PET-OMat-S (machine-learned potential) run on stannous selenide, free-standing 2D crystal, -1% in-plane biaxial strain finished: lowest optical phonon at the zone centre (negative if imaginary) = 45.11 cm⁻¹
r2SCAN+U run on YFeF6 (R-3, #148) finished: capacity on filling it with Li = 101 mAh/g, mean voltage of filling it with Li = 3.11 V
DFT (PBEsol) run on SnSiO4 (Cmmm), In substituting for Si, 1 in 4 (remark: doubtful) finished: net spin moment of the cell = 0.108 μB, largest spin moment on one atom = 0.013 μB
r2SCAN, static, by perturbation theory run on Li4Ga2Si2O9 (P1, #1) finished: powder-averaged static d = 0.25 pm/V, largest static d for like polarisations = 0.50 pm/V
DFT (PBEsol) run on boron thiophosphate (I-4, #82) finished: electron effective mass = 2.05 m_e
LDA (VWN) run on tetragonal rutile tin(IV) oxide finished: hole mass (harmonic mean over directions) = 1.321 m_e
DFT (r2SCAN) run on Pt3Ag (I4/mmm, #139) finished: formation energy = 0.04 eV/atom
r2SCAN+U run on CsZnCoF6 (Imma, #74) finished: formation energy = -2.57 eV/atom
r2SCAN+rVV10 run on BaPbO2 (Pbcm, #57), (100) slab finished: surface semilocal ionisation energy = 5.06 eV, surface semilocal electron affinity = 2.59 eV
DFT (PBEsol) run on 211 MAX phase Ti2AlC finished: resistivity at 300 K = 11.3 μΩ cm [experimental value: resistivity 39 μΩ cm (300 K)]
DFT (r2SCAN) run on lithium metaphosphate (Pbcn, #60) finished: density = 2.75 g/cm³, energy above competing phases = -63 meV/atom, cohesive energy = 5.15 eV/atom [experimental value: LiPO3 (monoclinic, P2/c): density 2.461 g/cm³]
DFT (PBEsol) run on rutile TiO2 (P42/mnm) finished: lattice constant a = 4.598 Å, lattice constant c = 2.947 Å, density = 4.257 g/cm³, mean distance to the nearest neighbour = 1.947 Å, shortest distance from O to its first shell of neighbours = 1.947 Å, longest distance from O to its first shell of neighbours = 1.979 Å [experimental value: a = 4.592 Å (rutile, ceramic, XRD), density 4260 kg/m³ (rutile, 298 K)]
r2SCAN+rVV10 run on NaNi3AlO8 (P-3m1) finished: density = 4.44 g/cm³, energy above competing phases = 45 meV/atom, cohesive energy = 4.80 eV/atom
hybrid DFT (HSE06) run on Pb5(AsO4)3Cl (P63/m) finished: calculated band gap = 4.26 eV
PBEsol+DMFT at 600 K, paramagnetic run on MnVO3-I, double counting: following, kelvin: 600 finished: gap of the paramagnet by DMFT = 0.6 eV, paramagnet's largest lasting local moment along one axis by DMFT = 4.8 μB, largest instantaneous local moment along one axis by DMFT = 4.78 μB
DFT (r2SCAN) run on La2Hf3O9 (Pmc21, #26) finished: volume = 14.3 Å³/atom